Nb₂Al₃Pt₃ (Pmmm), 1 + 1 superlattice; HSE06 hybrid DFT; V/N 15.5 Å³ per atom
In2AlGaNAs3 (Cm); r2SCAN meta-GGA; V/N 21.7 Å³ per atom
KNpPuBr₆ (P3̄1c); r²SCAN+U; V/N 39.4 Å³ per atom
VSi₄C₄Sn (Cm); SevenNet-0 (machine-learned potential); V/N 12.1 Å³ per atom
Y2Ga2Al (C2/m); r2SCAN meta-GGA; V/N 21.7 Å³ per atom
YPt₂In (P6₃/mmc); r2SCAN meta-GGA; V/N 20.2 Å³ per atom
SrZn(SeO₃)₂ (P2₁/c); r2SCAN meta-GGA; V/N 15.7 Å³ per atom; vs measured: volume = 15.53 Å³/atom (293 K, diffraction)
SrCaLa₂Au (P4/mmm); MACE-MPA-0 (machine-learned potential); V/N 41.5 Å³ per atom
IrPtNi₄Al₆ (I4mm); HSE06 hybrid DFT; V/N 12.6 Å³ per atom
Cs₂ZnCl₂Br₂ (I4/mmm); DFT-LDA; V/N 29.9 Å³ per atom
LiPbBrF2 (Cmcm); r2SCAN meta-GGA; V/N 19.0 Å³ per atom
Sn₃GeO₈ (R3̄); HISS; V/N 10.1 Å³ per atom
PtCdAgZn (P4mm); AM05; V/N 16.3 Å³ per atom
TaNi₅ (F4̄3m); HSE06 hybrid DFT; V/N 11.5 Å³ per atom
Ti₅MoPt₂ (I4/mmm); r2SCAN meta-GGA; V/N 15.9 Å³ per atom
BaCaAs₂ (P6̄m2); HISS; V/N 31.4 Å³ per atom
Ga₄Sb₃PS₄ (Cm); PET-OMat-S (machine-learned potential) (remark: doubtful: it relaxed to a cell whose proportions differ from the given one's by over 8%); V/N 26.2 Å³ per atom
NdMg (Pm-3m); r²SCAN+rVV10; V/N 29.1 Å³ per atom; vs measured: volume = 29.23 Å³/atom (diffraction)
Ta6VMn5 (Cmmm); r2SCAN meta-GGA; V/N 14.4 Å³ per atom
Sc₄ZrHg (P4/mmm); HSE06 hybrid DFT; V/N 23.9 Å³ per atom
KB₄C₂N₃ (Amm2); r2SCAN meta-GGA; V/N 13.6 Å³ per atom
CaGaIO₆ (P3̄1c); r2SCAN meta-GGA; V/N 12.6 Å³ per atom
Pt₂Pb₅ (R3̄m); HSE06 hybrid DFT; V/N 26.7 Å³ per atom
AgScZr₂ (P4mm); DFT (PBEsol); V/N 20.8 Å³ per atom